{"compound": "Pd-Rh compound PdRh2", "space_group": "No. 164", "method": "LDA", "volume [Å³/atom]": 13.6}
{"compound": "SrAu3Al2", "space_group": "P6/mmm", "method": "r2SCAN", "volume [Å³/atom]": 20.4}
{"compound": "Cs3Rb2Cl3F2", "space_group": "No. 139", "method": "r²SCAN+rVV10", "volume [Å³/atom]": 35.2}
{"compound": "C12H12Cl12", "space_group": "No. 2", "method": "rVV10", "volume [Å³/atom]": 13.7}
{"compound": "PbCu16Be7Ge8Te32", "space_group": "P1", "method": "HSEsol", "volume [Å³/atom]": 25.6}
{"compound": "copper titanium oxide (Cu2TiO5)", "space_group": "No. 58", "method": "r2SCAN", "volume [Å³/atom]": 11.6}
{"compound": "C16H4F6P2Te2", "space_group": "No. 2", "method": "HSE06+D3", "volume [Å³/atom]": 13.8}
{"compound": "Mg2B24C", "space_group": "P-4n2", "method": "r2SCAN", "volume [Å³/atom]": 7.5}
{"compound": "lanthanum magnesium phosphide (La6Mg23P)", "space_group": "No. 225", "method": "r2SCAN", "volume [Å³/atom]": 26.0, "experiment": "volume 26.12 Å³/atom (298 K, diffraction)"}
{"compound": "lithium hafnium iodide (Li2HfI6)", "space_group": "No. 148", "method": "vdW-DF", "volume [Å³/atom]": 37.8}
{"compound": "rhodium zinc boride (Rh6Zn5B)", "space_group": "No. 71", "method": "r2SCAN", "volume [Å³/atom]": 12.7}
{"compound": "vanadium telluride (V5Te4)", "space_group": "No. 87", "system": "at 3 GPa", "method": "PET-OMat-S (machine-learned potential)", "volume [Å³/atom]": 19.7}
{"compound": "magnesium vanadium oxide (Mg3V2O8)", "space_group": "No. 64", "method": "r²SCAN+U", "volume [Å³/atom]": 11.0}
{"compound": "strontium oxide (Sr6O5)", "space_group": "No. 2", "method": "r²SCAN+rVV10", "volume [Å³/atom]": 19.3}
{"compound": "Fe-Rh compound FeRh7", "space_group": "No. 225", "method": "r2SCAN", "volume [Å³/atom]": 13.6}
{"compound": "nickel platinum fluoride (NiPtF6)", "space_group": "No. 225", "method": "r²SCAN+U", "volume [Å³/atom]": 15.1, "experiment": "NiPtF6 (R-3): volume 12.00 Å³/atom (diffraction)"}
{"compound": "Pr-Ni-In compound PrNi9In2", "space_group": "No. 127", "method": "r2SCAN", "volume [Å³/atom]": 13.7}
{"compound": "barium platinum aluminum germanide (BaPtAl4Ge2)", "space_group": "No. 166", "method": "r2SCAN", "volume [Å³/atom]": 21.8}
{"compound": "Hg2GeTe4", "space_group": "I-4", "system": "-3% biaxial strain in the (100) plane", "method": "HSE06", "volume [Å³/atom]": 32.4}
{"compound": "sodium lithium iron hydride (Na2LiFeH6)", "space_group": "No. 164", "method": "PBEsol", "volume [Å³/atom]": 10.7}
{"compound": "InAl5As3P3", "space_group": "P3m1", "method": "HSE06", "volume [Å³/atom]": 22.5}
{"compound": "cobalt rhodium bismuth phosphide (CoRh3Bi4P4)", "space_group": "No. 1", "method": "PBEsol", "volume [Å³/atom]": 18.8}
{"compound": "CuAg2Al3S6", "space_group": "C2", "method": "TM", "volume [Å³/atom]": 19.9}
{"compound": "barium nickel oxide (BaNi3O6)", "space_group": "No. 12", "method": "r2SCAN", "volume [Å³/atom]": 13.0}
{"compound": "zinc scandium hafnium nitride (ZnSc8Hf7N16)", "space_group": "No. 166", "method": "r2SCAN", "volume [Å³/atom]": 11.4}
{"compound": "TcRh6Sn", "space_group": "P4/mmm", "method": "r2SCAN", "volume [Å³/atom]": 14.4}
{"compound": "mercury lead sulfide (HgPbS)", "space_group": "No. 156", "method": "HSE12s", "remark": "doubtful: it relaxed to a cell whose proportions differ from the given one's by over 8%", "volume [Å³/atom]": 30.1}
{"compound": "CsKH2I4", "space_group": "No. 97", "system": "at 1 GPa", "method": "CHGNet 0.3.0 (machine-learned potential)", "volume [Å³/atom]": 36.5}
{"compound": "W-Mo-Fe compound W8Mo2Fe", "space_group": "No. 12", "method": "r2SCAN", "volume [Å³/atom]": 15.6}
{"compound": "strontium gold silicide (SrAuSi)", "space_group": "No. 194", "method": "r2SCAN", "volume [Å³/atom]": 24.6}
{"compound": "CuAgCdSnSTe3", "space_group": "No. 1", "method": "LDA", "volume [Å³/atom]": 28.1}
{"compound": "Zr-Cu-Ga compound ZrCu2Ga", "space_group": "No. 225", "system": "-2.25% uniaxial strain along [111]", "method": "HISS+SOC", "volume [Å³/atom]": 14.7}